compound & space group & theory & remark & result & lab value \\
\hline
O$_{19}$Sr$_7$W$_4$ & C2/m, No. 12 & the study of doping limits (r2SCAN, against HSE06's band edges) & - & n-type pinning energy below the CBM 0.05 eV; Fermi-level limit for hole doping, measured upward from the top of the valence band 1.70 eV & - \\
Li3Cu(C6H4O3N)4·4H2O & P1 & r2SCAN+D4 & - & total magnetic moment per atom 0.0 μ_B/atom & - \\
CH$_7$N$_7$O$_4$ & Pc, No. 7 & EV93 & doubtful & electron band mass 7.28 m₀ & - \\
GeHfTe$_4$ & Cmc2$_1$, No. 36 & GW (G₀W₀@r2SCAN) & - & theoretical minimum direct energy gap 0.93 eV; Z(VBM) 0.76; Z factor at the conduction band edge 0.76; theoretical fundamental gap including spin–orbit effects 0.74 eV; theoretical lowest direct bandgap including spin-orbit interaction 0.82 eV & optical gap 0.6 eV (assuming an indirect gap, at room temperature, from a Tauc plot of absorption) \\
AsIrP & P2$_1$, No. 4 & DFT-r2SCAN & - & phosphorus 3p occupation number per atom 3.4; mean energy of the filled phosphorus 3p states measured from the valence band edge -4.03 eV & - \\
ordered Mg$_{0.5}$Zn$_{0.5}$Te & Cm, No. 8 & r2SCAN+rVV10 & - & theoretical minimum direct energy gap 2.09 eV; theoretical fundamental gap including spin–orbit effects 1.84 eV & - \\
As$_2$KPb$_2$Rb & P3m1, No. 156 & r2SCAN+rVV10 & - & energy above hull (E$_{hull}$) 0.0 meV per atom; crystal binding energy relative to isolated atoms 2.80 eV per atom; calculated density 5.68 g/cm³; E$_{form}$ (SOC) -0.442 eV per atom & - \\
Au$_2$Sr$_3$ & R$\bar{3}$, No. 148 & DFT-r2SCAN & - & DOS(E$_F$) 0.54 per eV per atom & - \\
La$_3$Rh$_4$Si$_4$ & Immm, No. 71 & DFT-r2SCAN & metallic, and in good metals electrons carry most of the heat & K/μ 2.46; longitudinal elastic wave velocity (v$_l$) 5.20 km s⁻¹; S-wave velocity V$_S$ 2.67 km s⁻¹; Debye-averaged speed of sound 2.99 km s⁻¹; T$_{Debye}$ 330 K; glass limit of κ$_{lat}$ 0.81 W/m-K & - \\
Ni2InSbO6 & R3 & r2SCAN+rVV10 & - & theoretical minimum direct energy gap 1.41 eV & - \\
Cr$_2$Hf$_3$Si$_4$Ti & Amm2, No. 38 & HSEsol+SOC & - & theoretical bandgap energy 0.0 eV & - \\
Fe$_2$O$_{14}$P$_4$Pb & P$\bar{1}$, No. 2 & r2SCAN+U & - & total magnetic moment per atom 0.0 μ_B/atom & - \\